Simulation summary

At the HSE06 hybrid DFT level, monoclinic TmEr2K3O6 (No. 12) (remark: 4f levels left out) shows a theoretical lowest direct bandgap of 5.70 eV.
At the r2SCAN+rVV10 level, orthorhombic AlY3Se6 (No. 36) shows a theoretical lowest direct bandgap of 2.13 eV.
At the r2SCAN meta-GGA level, hexagonal Sr7H12Br2 (No. 174) shows a theoretical lowest direct bandgap of 4.38 eV.
According to HSE06 hybrid DFT, 1:2 ordered perovskite Nb2MgBa3O9 has a theoretical lowest direct bandgap of 4.49 eV and a theoretical band gap including spin-orbit coupling of 4.25 eV.
At the HSE06 hybrid DFT level, orthorhombic RhMnNaSe3 (No. 63) shows a theoretical lowest direct bandgap of 0.55 eV.
At the HSE06 hybrid DFT level, orthorhombic Ta2Zn4O9 (No. 60) shows a theoretical lowest direct bandgap of 5.19 eV, a theoretical band gap including spin-orbit coupling of 5.03 eV and a theoretical lowest direct energy gap with spin–orbit effects of 5.18 eV.
According to HSE06 hybrid DFT, Cs2LiInSb2 (Ibam) has a theoretical lowest direct bandgap of 1.13 eV, a theoretical band gap including spin-orbit coupling of 0.83 eV and a theoretical lowest direct energy gap with spin–orbit effects of 0.94 eV.
According to r2SCAN+U, monoclinic Hf2NiSrO6 (No. 6) has a theoretical lowest direct bandgap of 2.73 eV.
At the HSE06 hybrid DFT level, Pr2SiO4Te (P21/c) (remark: 4f levels left out) shows a theoretical lowest direct bandgap of 2.52 eV, a theoretical band gap including spin-orbit coupling of 2.38 eV and a theoretical lowest direct energy gap with spin–orbit effects of 2.38 eV.
According to r2SCAN meta-GGA, rhombohedral InS (No. 160) has a theoretical lowest direct bandgap of 1.34 eV. Experimentally, InS (Pnnm) has a smallest direct gap of 2.44 eV (single crystal, 300 K, optical measurements).
At the HSE06 hybrid DFT level, orthorhombic CsAs2Se3 (No. 62) shows a theoretical lowest direct bandgap of 2.22 eV.
At the r2SCAN0 level, rutile ZnF2 shows a theoretical lowest direct bandgap of 7.46 eV, a density of 5.04 g/cm^3 and an energy relative to competing phases of -2715 meV atom⁻¹. As measured, it has a band gap of 7.0 eV and a density of 4.84 g/cm³ (tetragonal).
At the r2SCAN meta-GGA level, trigonal PtCs2TeO6 (No. 164) shows a theoretical lowest direct bandgap of 3.40 eV and a theoretical band gap including spin-orbit coupling of 3.02 eV.
According to HSE06 hybrid DFT, orthorhombic In2MgCu2S5 (No. 20) has a theoretical lowest direct bandgap of 1.66 eV, a density of 4.13 g/cm^3 and an energy relative to competing phases of 8 meV atom⁻¹.
According to HSE06 hybrid DFT, NaTl3Np2Te6 (C2/m) has a theoretical lowest direct bandgap of 1.28 eV.
According to HSE06 hybrid DFT, Sm2Zr3O9 (C2) (remark: 4f levels left out) has a theoretical lowest direct bandgap of 5.61 eV and a theoretical band gap including spin-orbit coupling of 5.48 eV.
At the r2SCAN+U level, triclinic FeCuFrF6 (No. 1) shows a theoretical lowest direct bandgap of 1.06 eV and a theoretical band gap including spin-orbit coupling of 1.05 eV.
According to HSE06 hybrid DFT, orthorhombic ordered Ba0.75Ca0.25Te (No. 65) has a theoretical lowest direct bandgap of 2.24 eV, a theoretical band gap including spin-orbit coupling of 1.93 eV and a theoretical lowest direct energy gap with spin–orbit effects of 1.95 eV.
At the r2SCAN+rVV10 level, monoclinic AuCu2Cs2I6 (No. 12) shows a theoretical lowest direct bandgap of 0.21 eV and a theoretical band gap including spin-orbit coupling of 0.15 eV.
At the r2SCAN meta-GGA level, rhombohedral RuBaO3 (No. 166) shows a theoretical lowest direct bandgap of 0.21 eV.
At the HSE06 hybrid DFT level, monoclinic GaAgOS (No. 14) shows a theoretical lowest direct bandgap of 2.07 eV and a theoretical band gap including spin-orbit coupling of 1.91 eV.
At the HSE06 hybrid DFT level, orthorhombic NbSrO2N (No. 46) shows a theoretical lowest direct bandgap of 1.37 eV and a theoretical band gap including spin-orbit coupling of 1.37 eV. In experiments on NbSrO2N (alloy, I4/mcm), the band gap is 1.9 eV (optical absorption edge). In experiments on NbSrO2N (perovskite, I4/mcm), the band gap is 1.8 eV (powder, UV-vis diffuse reflectance spectroscopy).
According to LAK, 1T-PtS2 has a theoretical lowest direct bandgap of 1.50 eV.
At the HSE06 hybrid DFT level, orthorhombic ZnLiKP2O7 (No. 26) shows a theoretical lowest direct bandgap of 6.42 eV and a theoretical band gap including spin-orbit coupling of 6.34 eV.